Calculated properties

Crystal	Symmetry	Theory	Remark	Result	expt.
nickel germanate (Ni₂GeO₄)	Fd-3m	r2SCAN+U	-	maximum on-site magnetic moment 1.70 μ_B; μ_0M_s 0.00 T; magnetic energy difference ΔE = E_other − EFM (lowest-energy other order) -3 meV per magnetic atom	ordered moment = 2.2 μB (spinel, for Ni, neutron diffraction)
O'3-sodium nickelate	C2/m	r²SCAN	the magnetic order is undecided	maximum on-site magnetic moment 0.83 μ_B; μ_0M_s 0.30 T; magnetic energy difference ΔE = E_other − EFM (lowest-energy other order) 0.0 meV per magnetic atom	ordered moment = 1 μB (monoclinic Jahn-Teller distorted layered structure, powder, for Ni, neutron diffraction)
Cu₅FeO₁₃Sc₆	P-6m2	HSE	-	maximum on-site magnetic moment 3.81 μ_B; μ_0M_s 0.00 T	-
CuFeLa₂O₆	R-3	HSEsol	-	maximum on-site magnetic moment 3.81 μ_B; μ_0M_s 0.31 T	-